Computed values

Calculations on PtBS3 (space group R-3) with HSE yield a calculated least direct gap of 1.54 eV. With r²SCAN, we obtain for CaAlN (space group P4/nmm) a shear modulus of 61 GPa and a Young's modulus of 148 GPa. With GW (G0W0@r2SCAN), we obtain for Ba2PbZrO6 (space group P4/mbm) (start: r²SCAN) a calculated band gap of 2.1 eV. With GGA-PBE, we obtain for cubic GaAs a bulk modulus of 57 GPa. Measurements on it find a bulk modulus of 75 GPa (cubic). Calculations on LiNO3 (space group R-3c) (+2.4% (0001) biaxial strain, out-of-plane dimension fixed) with PET-OMAD-S (machine-learned potential) yield an energy relative to the unstrained cell of 4.167 meV/atom and a mean in-plane stress, positive in tension of 2.728 GPa. Calculations on Na2TaIrSb2 (space group P-4m2) with r2SCAN+rVV10 yield a density of 8.19 g/cm³, a cohesive energy of 4.24 eV/atom and a states at Fermi level of 0.48 per eV per atom. With r2SCAN+U, we obtain for Fe2O3 (space group C2) a magnetisation of 0.00 T and a lead of parallel spins over the best other order of -269.8 meV per magnetic atom. When Fe2O3 (γ) is measured, the saturation magnetisation is 0.503 T. Calculations on InSnO2 (space group I4/mmm) with r²SCAN yield a density of 6.07 g/cm³ and a cohesive energy of 4.29 eV/atom. Calculations on Rb3Cu3Sb2 (space group R-3m) (spin polarisation off) with r2SCAN+rVV10 yield a density of 4.74 g/cm³ and a cohesive energy of 2.81 eV/atom. With PET-MAD, we obtain for LaCuO2 (space group R-3m) a rise of pressure for each kelvin at fixed volume and 300 K by a learned potential of 1.21 MPa/K. With r2SCAN with independent particles and HSE06's gap, at 589 nm, we obtain for NaSr4B3N6 (space group Im-3m) (gap: HSE06, wavelength: 589, thickness: 500) a refractive index at 589 nm, if that lies below the direct gap of 2.01 and a birefringence at 589 nm, if that lies below the direct gap of 0.000. With r2SCAN+U, we obtain for Li2NiGaO4 (space group P-1) a density of 4.98 g/cm³ and an energy above competing phases of 21 meV/atom. With r2SCAN+rVV10, we obtain for RbMgCl3 (space group P63/mmc) a density of 2.79 g/cm³, an energy above competing phases of 5 meV/atom and a cohesive energy of 3.62 eV/atom. In experiments on RbMgCl3 (6H, P63/mmc), the density is 2.77 g/cm³ (single crystal). With GGA-PBEsol, we obtain for CdZnS2 (space group P3m1) (ε = +2% along [0001], all other strain components zero) a lowest optical phonon at the zone centre (negative if imaginary) of 53.35 cm⁻¹. With r²SCAN, we obtain for MgSO4 (space group I41/amd) an energy of formation of -2.0 eV/atom. In experiments on MgSO4 (orthorhombic), the formation enthalpy is -1284.9 kJ/mol (298 K). Calculations on ScYAl2N4 (space group P4mm) with SevenNet-l3i5+D3(BJ) (machine-learned potential) yield a lowest optical phonon at the zone centre (negative if imaginary) of -257.8 cm⁻¹. With optB88-vdW, we obtain for HfSiC2 (space group P63mc) a mean electron mass of 0.32 m_e. Calculations on NiAl (space group P213) with derived from the RPA on formation and cohesion (on PBEsol's orbitals) yield a heat of formation per weight by the RPA of 1.265 kJ/g. With r²SCAN, we obtain for PaPtGe (space group P63/mmc) a net moment of 0.0 μB/atom. Calculations on Cs2KNiO3 (space group P21/m) with r²SCAN yield a largest atomic moment of 1.66 μB, a magnetisation of 0.00 T and a lead of parallel spins over the best other order of -2 meV per magnetic atom. Calculations on BiMn3F12 (space group R-3) with GGA-PBE yield a net moment of 0.8 μB/atom. Calculations on Ca2In (space group Pnma) with GGA-PBE yield a volume of 32 Å³/atom. When Ca2In (Pnma) is measured, the volume is 32.53 Å³/atom (diffraction). With r2SCAN+U, we obtain for NiAs-type MnO (space group P63/mmc) a volume of 11 Å³/atom. As measured, MnO (Fm-3m) has a volume of 10.96 Å³/atom (diffraction). With GGA-PBEsol, we obtain for rhombohedral LaGaO3 a mean electron mass of 0.50 m_e.